First-principles data

| crystal | symmetry | case | theory | result | expt. |
|---|---|---|---|---|---|
| LaIn3 | Pm-3m, cubic | uniaxial [110] strain of +3% | LDA | density of states within about 0.2 eV of the Fermi level 0.495 states/eV per atom | - |
| PtCu5 | C2/m, monoclinic | +1% uniaxial deformation along [001], cell otherwise fixed | PBEsol | density of states within about 0.2 eV of the Fermi level 0.327 states/eV per atom; energy relative to the unstrained cell 0.887 meV/atom; uniaxial stress, positive in tension 2.764 GPa | - |
| rock salt NbC | Fm-3m, cubic | uniaxial [110] strain of -1.2% | PBE | density of states within about 0.2 eV of the Fermi level 0.360 states/eV per atom; mean Fermi velocity 8.080 10⁵ m/s; Drude plasma energy (mean over directions) 7.571 eV; resistivity times mean free path, ρλ (mean over directions) 7.068 10⁻¹⁶ Ω m² | - |
| Na2Au | I4/mcm, tetragonal | - | optB88-vdW | density of states within about 0.2 eV of the Fermi level 0.279 states/eV per atom | - |
| TiRhAl2 | P3m1, trigonal | - | PW91 | density of states within about 0.2 eV of the Fermi level 0.954 states/eV per atom; mean Fermi velocity 2.073 10⁵ m/s | - |
| Ta3Ru2Al | P4/mmm, tetragonal | - | LDA | density of states within about 0.2 eV of the Fermi level 0.704 states/eV per atom | - |
| CsCl-type LiAg | - | - | LDA | density of states within about 0.2 eV of the Fermi level 0.296 states/eV per atom; mean Fermi velocity 10.14 10⁵ m/s | - |
| TaSSe | - | nanosheet, parallel-stacked bilayer, Se on top of Ta | LDA | density of states within about 0.2 eV of the Fermi level 0.779 states/eV per atom | - |
| LuPO3 | R-3c, rhombohedral | - | r2SCAN | density of states within about 0.2 eV of the Fermi level 0.650 states/eV per atom | - |
| Ti | Fm-3m | +1.6% biaxial strain in the (111) plane, other dimensions held | PBEsol | density of states within about 0.2 eV of the Fermi level 1.716 states/eV per atom; mean Fermi velocity 3.406 10⁵ m/s; Drude plasma energy (mean over directions) 5.809 eV; Drude plasma energy (in the basal plane) 5.835 eV; Drude plasma energy (along c) 5.754 eV; resistivity times mean free path, ρλ (mean over directions) 5.457 10⁻¹⁶ Ω m² | unstrained Ti (P63/mmc): plasma energy = 2.52 eV (Drude fit by eye to infrared optical constants) |
| CsCl-type TaMo | - | - | optB88-vdW | density of states within about 0.2 eV of the Fermi level 0.601 states/eV per atom | - |
| Cu3Sn | Fm-3m, cubic | at the lattice parameters of Cu3Al | r2SCAN+SOC | density of states within about 0.2 eV of the Fermi level 0.176 states/eV per atom; mean Fermi velocity 13.78 10⁵ m/s | - |